DFT results

Mg<sub>4</sub>K<sub>2</sub>SiAs<sub>2</sub> (I4/mmm, #139), temperature: 300
functional: Boltzmann equation in PET-MAD, on a structure that the potential relaxed and DFT didn't
average phonon thermal conductivity at 300 K from Boltzmann transport with an ML potential: 4.57 W/m-K
lattice thermal conductivity along the most conductive direction at 300 K from the Boltzmann transport equation with a machine-learned potential: 6.04 W/m-K
lattice contribution to the thermal conductivity at 300 K, minimized over direction (Boltzmann equation, ML interatomic potential): 1.63 W/m-K
κ<sub>ph</sub> anisotropy ratio (max/min, 300 K, MLFF + BTE): 3.70
isotopically pure mean κ<sub>L</sub> at 300 K (MLIP, BTE): 4.66 W/m-K
MLIP-predicted mean relative line width of the phonon modes at 300 K from the Peierls-Boltzmann equation: 1.39 %

CaTaNbO4 (Pmm2), temperature: 300
functional: Boltzmann equation in PET-MAD, on a structure that the potential relaxed and DFT didn't
average phonon thermal conductivity at 300 K from Boltzmann transport with an ML potential: 18.53 W/m-K
lattice thermal conductivity along the most conductive direction at 300 K from the Boltzmann transport equation with a machine-learned potential: 29.72 W/m-K
lattice contribution to the thermal conductivity at 300 K, minimized over direction (Boltzmann equation, ML interatomic potential): 5.23 W/m-K
κ<sub>ph</sub> anisotropy ratio (max/min, 300 K, MLFF + BTE): 5.68
isotopically pure mean κ<sub>L</sub> at 300 K (MLIP, BTE): 18.72 W/m-K
MLIP-predicted mean relative line width of the phonon modes at 300 K from the Peierls-Boltzmann equation: 0.70 %

Al<sub>2</sub>AuCuO<sub>4</sub> (P-6m2, #187), temperature: 300
functional: Boltzmann equation in PET-MAD, on a structure that the potential relaxed and DFT didn't
average phonon thermal conductivity at 300 K from Boltzmann transport with an ML potential: 35.27 W/m-K
lattice thermal conductivity along the most conductive direction at 300 K from the Boltzmann transport equation with a machine-learned potential: 41.07 W/m-K
lattice contribution to the thermal conductivity at 300 K, minimized over direction (Boltzmann equation, ML interatomic potential): 23.68 W/m-K
κ<sub>ph</sub> anisotropy ratio (max/min, 300 K, MLFF + BTE): 1.73
isotopically pure mean κ<sub>L</sub> at 300 K (MLIP, BTE): 35.76 W/m-K
MLIP-predicted mean relative line width of the phonon modes at 300 K from the Peierls-Boltzmann equation: 1.08 %

AlMg<sub>2</sub>Ca<sub>2</sub>ON<sub>3</sub> (P3m1, #156), temperature: 300, grain: 20
functional: Boltzmann equation in PET-MAD, on a structure that the potential relaxed and DFT didn't
average phonon thermal conductivity at 300 K from Boltzmann transport with an ML potential: 12.83 W/m-K
lattice thermal conductivity along the most conductive direction at 300 K from the Boltzmann transport equation with a machine-learned potential: 15.53 W/m-K
lattice contribution to the thermal conductivity at 300 K, minimized over direction (Boltzmann equation, ML interatomic potential): 7.42 W/m-K
κ<sub>ph</sub> anisotropy ratio (max/min, 300 K, MLFF + BTE): 2.09
isotopically pure mean κ<sub>L</sub> at 300 K (MLIP, BTE): 13.11 W/m-K
MLIP-predicted mean relative line width of the phonon modes at 300 K from the Peierls-Boltzmann equation: 1.30 %

BiO<sub>2</sub> (C2/c, #15), temperature: 300, grain: 50
functional: Boltzmann equation in PET-MAD, on a structure that the potential relaxed and DFT didn't
average phonon thermal conductivity at 300 K from Boltzmann transport with an ML potential: 4.49 W/m-K
lattice thermal conductivity along the most conductive direction at 300 K from the Boltzmann transport equation with a machine-learned potential: 5.97 W/m-K
lattice contribution to the thermal conductivity at 300 K, minimized over direction (Boltzmann equation, ML interatomic potential): 3.41 W/m-K
κ<sub>ph</sub> anisotropy ratio (max/min, 300 K, MLFF + BTE): 1.75
isotopically pure mean κ<sub>L</sub> at 300 K (MLIP, BTE): 4.49 W/m-K
MLIP-predicted mean relative line width of the phonon modes at 300 K from the Peierls-Boltzmann equation: 2.14 %

CuO (Cccm, #66), temperature: 300
functional: Boltzmann equation in PET-MAD, on a structure that the potential relaxed and DFT didn't
average phonon thermal conductivity at 300 K from Boltzmann transport with an ML potential: 32.28 W/m-K
lattice thermal conductivity along the most conductive direction at 300 K from the Boltzmann transport equation with a machine-learned potential: 37.13 W/m-K
lattice contribution to the thermal conductivity at 300 K, minimized over direction (Boltzmann equation, ML interatomic potential): 25.84 W/m-K
κ<sub>ph</sub> anisotropy ratio (max/min, 300 K, MLFF + BTE): 1.44
isotopically pure mean κ<sub>L</sub> at 300 K (MLIP, BTE): 32.89 W/m-K
MLIP-predicted mean relative line width of the phonon modes at 300 K from the Peierls-Boltzmann equation: 1.31 %
experiment: CuO (C2/c): thermal conductivity = 17.7 W/(m K) (ceramic, 311 K, bulk density 6.76 g/cm3)

Ga2O3 (C2/m), temperature: 300
functional: Boltzmann equation in PET-MAD, on a structure that the potential relaxed and DFT didn't
average phonon thermal conductivity at 300 K from Boltzmann transport with an ML potential: 15.91 W/m-K
lattice thermal conductivity along the most conductive direction at 300 K from the Boltzmann transport equation with a machine-learned potential: 20.42 W/m-K
lattice contribution to the thermal conductivity at 300 K, minimized over direction (Boltzmann equation, ML interatomic potential): 11.08 W/m-K
κ<sub>ph</sub> anisotropy ratio (max/min, 300 K, MLFF + BTE): 1.84
isotopically pure mean κ<sub>L</sub> at 300 K (MLIP, BTE): 16.08 W/m-K
MLIP-predicted mean relative line width of the phonon modes at 300 K from the Peierls-Boltzmann equation: 1.41 %
experiment: Ga2O3 (β, C2/m): thermal conductivity = 21 W/(m K)

TaCu<sub>3</sub>Te<sub>3</sub>Se (R3m, #160), temperature: 300
functional: Boltzmann equation in PET-MAD, on a structure that the potential relaxed and DFT didn't
average phonon thermal conductivity at 300 K from Boltzmann transport with an ML potential: 5.25 W/m-K
lattice thermal conductivity along the most conductive direction at 300 K from the Boltzmann transport equation with a machine-learned potential: 5.63 W/m-K
lattice contribution to the thermal conductivity at 300 K, minimized over direction (Boltzmann equation, ML interatomic potential): 5.06 W/m-K
κ<sub>ph</sub> anisotropy ratio (max/min, 300 K, MLFF + BTE): 1.11
isotopically pure mean κ<sub>L</sub> at 300 K (MLIP, BTE): 5.31 W/m-K
MLIP-predicted mean relative line width of the phonon modes at 300 K from the Peierls-Boltzmann equation: 1.48 %

SnSe2 (Fd-3m), temperature: 300
functional: Boltzmann equation in PET-MAD, on a structure that the potential relaxed and DFT didn't
average phonon thermal conductivity at 300 K from Boltzmann transport with an ML potential: 3.58 W/m-K
lattice thermal conductivity along the most conductive direction at 300 K from the Boltzmann transport equation with a machine-learned potential: 3.58 W/m-K
lattice contribution to the thermal conductivity at 300 K, minimized over direction (Boltzmann equation, ML interatomic potential): 3.58 W/m-K
κ<sub>ph</sub> anisotropy ratio (max/min, 300 K, MLFF + BTE): 1.00
isotopically pure mean κ<sub>L</sub> at 300 K (MLIP, BTE): 3.65 W/m-K
MLIP-predicted mean relative line width of the phonon modes at 300 K from the Peierls-Boltzmann equation: 1.70 %
experiment: SnSe2 (P-3m1): thermal conductivity = 6.9 W/(m K) (single crystal, in the basal plane, 300 K, laser flash)

HgCa<sub>2</sub>AsP (Cmc2<sub>1</sub>, #36), temperature: 300
functional: Boltzmann equation in PET-MAD, on a structure that the potential relaxed and DFT didn't
average phonon thermal conductivity at 300 K from Boltzmann transport with an ML potential: 0.75 W/m-K
lattice thermal conductivity along the most conductive direction at 300 K from the Boltzmann transport equation with a machine-learned potential: 0.92 W/m-K
lattice contribution to the thermal conductivity at 300 K, minimized over direction (Boltzmann equation, ML interatomic potential): 0.54 W/m-K
κ<sub>ph</sub> anisotropy ratio (max/min, 300 K, MLFF + BTE): 1.70
isotopically pure mean κ<sub>L</sub> at 300 K (MLIP, BTE): 0.75 W/m-K
MLIP-predicted mean relative line width of the phonon modes at 300 K from the Peierls-Boltzmann equation: 5.20 %

BeRuGe (I4mm, #107), temperature: 300
functional: Boltzmann equation in PET-MAD, on a structure that the potential relaxed and DFT didn't
average phonon thermal conductivity at 300 K from Boltzmann transport with an ML potential: 18.39 W/m-K
lattice thermal conductivity along the most conductive direction at 300 K from the Boltzmann transport equation with a machine-learned potential: 20.80 W/m-K
lattice contribution to the thermal conductivity at 300 K, minimized over direction (Boltzmann equation, ML interatomic potential): 17.18 W/m-K
κ<sub>ph</sub> anisotropy ratio (max/min, 300 K, MLFF + BTE): 1.21
isotopically pure mean κ<sub>L</sub> at 300 K (MLIP, BTE): 20.85 W/m-K
MLIP-predicted mean relative line width of the phonon modes at 300 K from the Peierls-Boltzmann equation: 0.70 %

AlMg<sub>2</sub>AgTe<sub>4</sub> (I-42m, #121), temperature: 300
functional: Boltzmann equation in PET-MAD, on a structure that the potential relaxed and DFT didn't
average phonon thermal conductivity at 300 K from Boltzmann transport with an ML potential: 3.52 W/m-K
lattice thermal conductivity along the most conductive direction at 300 K from the Boltzmann transport equation with a machine-learned potential: 3.55 W/m-K
lattice contribution to the thermal conductivity at 300 K, minimized over direction (Boltzmann equation, ML interatomic potential): 3.45 W/m-K
κ<sub>ph</sub> anisotropy ratio (max/min, 300 K, MLFF + BTE): 1.03
isotopically pure mean κ<sub>L</sub> at 300 K (MLIP, BTE): 3.57 W/m-K
MLIP-predicted mean relative line width of the phonon modes at 300 K from the Peierls-Boltzmann equation: 1.25 %

Al<sub>2</sub>CaO<sub>4</sub> (P2<sub>1</sub>/m, #11), temperature: 300
functional: Boltzmann equation in PET-MAD, on a structure that the potential relaxed and DFT didn't
average phonon thermal conductivity at 300 K from Boltzmann transport with an ML potential: 14.01 W/m-K
lattice thermal conductivity along the most conductive direction at 300 K from the Boltzmann transport equation with a machine-learned potential: 19.06 W/m-K
lattice contribution to the thermal conductivity at 300 K, minimized over direction (Boltzmann equation, ML interatomic potential): 9.26 W/m-K
κ<sub>ph</sub> anisotropy ratio (max/min, 300 K, MLFF + BTE): 2.06
isotopically pure mean κ<sub>L</sub> at 300 K (MLIP, BTE): 14.12 W/m-K
MLIP-predicted mean relative line width of the phonon modes at 300 K from the Peierls-Boltzmann equation: 1.22 %